When BaSr₂ZnTe₄ (barium strontium zinc telluride) [P2/m] is calculated with MACE-MPA-0 (machine-learned potential) (remark: without LO-TO splitting), the maximum zone-center phonon frequency (no LO-TO splitting) is 153 cm-1.
When MgCdZn₂O₄ (magnesium cadmium zinc oxide) [Amm2] is calculated with r2SCAN (remark: without LO-TO splitting), the maximum zone-center phonon frequency (no LO-TO splitting) is 590 cm-1.
When the Li-Zr-Cu compound LiZrCu₄ [F4̄3m] is calculated with BLYP (remark: without LO-TO splitting), the maximum zone-center phonon frequency (no LO-TO splitting) is 331 cm-1.
When InAlS₃ (indium aluminum sulfide) [C2/m] is calculated with MACE-MPA-0+D3(BJ) (machine-learned potential) (remark: without LO-TO splitting), the maximum zone-center phonon frequency (no LO-TO splitting) is 492 cm-1.
We ran r²SCAN+rVV10 on ZnGa2Te2S2 [P1] (remark: without LO-TO splitting) and found that its maximum zone-center phonon frequency (no LO-TO splitting) is 333 cm-1.
We ran HSE06 on TaV2C [Cmcm] (remark: without LO-TO splitting) and found that its maximum zone-center phonon frequency (no LO-TO splitting) is 588 cm-1.
We ran r2SCAN on La₂O₃ (lanthanum oxide) [R3̄c] (remark: without LO-TO splitting) and found that its maximum zone-center phonon frequency (no LO-TO splitting) is 514 cm-1. In experiments on La2O3 (P-3m1), the highest zone-centre phonon is 408 cm⁻¹ (single crystal, Raman spectroscopy).
When HfTa2 [P6/mmm] is calculated with HSE06 (remark: without LO-TO splitting), the maximum zone-center phonon frequency (no LO-TO splitting) is 157 cm-1.
We ran r2SCAN on La2ZnAl3 [R-3m] (on the lattice of Sc2ZnAl3) (remark: without LO-TO splitting) and found that its maximum zone-center phonon frequency (no LO-TO splitting) is 451 cm-1.
When LuTi₃C₃ (lutetium titanium carbide) [Cc] is calculated with SevenNet-l3i5 (machine-learned potential) (remark: without LO-TO splitting), the maximum zone-center phonon frequency (no LO-TO splitting) is 660 cm-1.
When BaRh₂Si (barium rhodium silicide) [R3̄m] is calculated with HSE06 (remark: without LO-TO splitting), the maximum zone-center phonon frequency (no LO-TO splitting) is 313 cm-1.
We ran HSE06+D3(BJ) on VNO2F6 [Cmmm] (remark: without LO-TO splitting) and found that its maximum zone-center phonon frequency (no LO-TO splitting) is 2525 cm-1.
When C₃H₄N₄ [P1̄] is calculated with r²SCAN+rVV10 (remark: without LO-TO splitting), the maximum zone-center phonon frequency (no LO-TO splitting) is 3324 cm-1.
We ran HSE06 on Fr₂K₂OI₂ [I4/mmm] (remark: without LO-TO splitting) and found that its maximum zone-center phonon frequency (no LO-TO splitting) is 257 cm-1.
We ran PBEsol on MgCd3SeTe3 [R3m] (remark: without LO-TO splitting) and found that its maximum zone-center phonon frequency (no LO-TO splitting) is 249 cm-1.
We ran PBEsol on MgScIrGe (magnesium scandium iridium germanide) [F4̄3m] (remark: without LO-TO splitting) and found that its maximum zone-center phonon frequency (no LO-TO splitting) is 326 cm-1.